Simulation summary

When EuB2O3F2 (No. 157) is calculated with GGA-PBEsol, the PBEsol band gap excluding f states (at the Hubbard-I valence) is 6.8 eV. When Ra2LaI2Br5 (No. 11) is calculated with HSE, the theoretical band-gap energy is 4.57 eV. When Ti2WAl5 (No. 123) is calculated with PET-OMAD-S (machine-learned potential), the V/N is 15.4 A^3/atom. When a sheet of Bi2Sb2S3Te3 (Cm) (2 layers) is calculated with PET-OMat-S+D3(BJ) (machine-learned potential), the energy of cleavage is 0.37 J m-2. We ran GGA-PBEsol on AlB2-type ZrB2 (-1.6% (11-20) biaxial strain) and found that its V/N is 9.8 A^3/atom. Measurements on unstrained ZrB2 (P6/mmm) find a volume of 10.18 Å³/atom (diffraction). We ran GGA-PBE on cubic antiperovskite K3IO and found that its theoretical band-gap energy is 1.04 eV. We ran r²SCAN on c-BN and found that its conduction-band effective mass is 0.37 m_e. We ran r²SCAN on CeIr (No. 63) and found that its r2SCAN square-wire resistivity ρ (w = 8 nm, T = 300 K) is 24.7 uOhm cm. We ran HSE on CsCuZrTe3 (Cmcm) and found that its theoretical smallest direct gap is 0.27 eV. We ran PBE+D3(BJ) on A7 Sb (uniaxial [1-100] strain of -0.5%) and found that its E(ε) − E(0) is 0.141 meV per atom and its uniaxial stress (tension positive) is -0.287 GPa. When tetradymite (Bi2Te2S) (R-3m) is calculated with rev-vdW-DF2, the theoretical band-gap energy is 0.25 eV. As measured, Bi2Te2S (R-3m) has a band gap of 0.22 eV (polycrystal, from the Seebeck coefficient against temperature). When K2CuNbS4 (No. 70) is calculated with r2SCAN+rVV10, the heat of formation is -1.23 eV atom⁻¹. We ran r²SCAN on NaBr3 (No. 166) and found that its clamped-ion permittivity ε∞ computed with the r2SCAN functional is 3.67. We ran r²SCAN on PtAu (P4/mmm) and found that its V/N is 16.4 A^3/atom. When As substituting for Sb in zinc-blende InSb (F-43m) (1 in 16) is calculated with SevenNet-l3i5 (machine-learned potential), the ΔE_sub is -0.23 eV. We ran r2SCAN with independent particles and HSE06's gap, where absorption reaches 1 per μm on 3R-GaSe and found that its absorption onset (α = 1 μm⁻¹) is 2.25 eV. We ran r²SCAN on KCuThTeS2 (Cmcm) and found that its static k value is 11.1. We ran CHGNet 0.3.0 (machine-learned potential) on alpha-Hf (P = 1 GPa) and found that its lowest optical-branch frequency at the BZ center (negative for an imaginary mode) is 33.75 cm-1. When a (101) thin film of RbInTe2 (with a thickness of about 8 Å) is calculated with HSEsol, the theoretical min. direct gap is 2.226 eV. When FePtNi2 (No. 164) is calculated with PET-OMat-S (machine-learned potential) (remark: without LO-TO splitting), the highest Γ-point phonon frequency is 292 cm-1. When an atomically thin sheet of Nb2SeS3Br4 (No. 8) (1L) is calculated with MACE-MPA-0+D3(BJ) (machine-learned potential), the energy of cleavage is 0.37 J m-2. We ran PET-OMat-S+D3(BJ) (machine-learned potential) on an atomically thin sheet of BiIn2SbTe6 (No. 8) (number of layers: 2) and found that its energy of cleavage is 0.44 J m-2. When SrTeS3 (No. 19) is calculated with r²SCAN, the V/N is 28.1 A^3/atom. When a sheet of Al2SeS (R3m) (1 layer) is calculated with r2SCAN+D3(BJ), the theoretical band-gap energy is 2.40 eV.